Calculated properties

formula  symmetry  method  average volume per atom [Å³/atom]  experiment
ordered RbI₀.₇₅Br₀.₂₅  Cmmm  r2SCAN+rVV10  46.5  -
Ce₃Li₄Ge₄  Immm  r2SCAN+rVV10  20.2  volume 20.66 Å³/atom (200 K, diffraction)
RbCdSb  P4/nmm  r2SCAN+rVV10  33.5  -
Ag₅Sr  P6/mmm  r2SCAN meta-GGA  21.6  volume 21.47 Å³/atom (diffraction)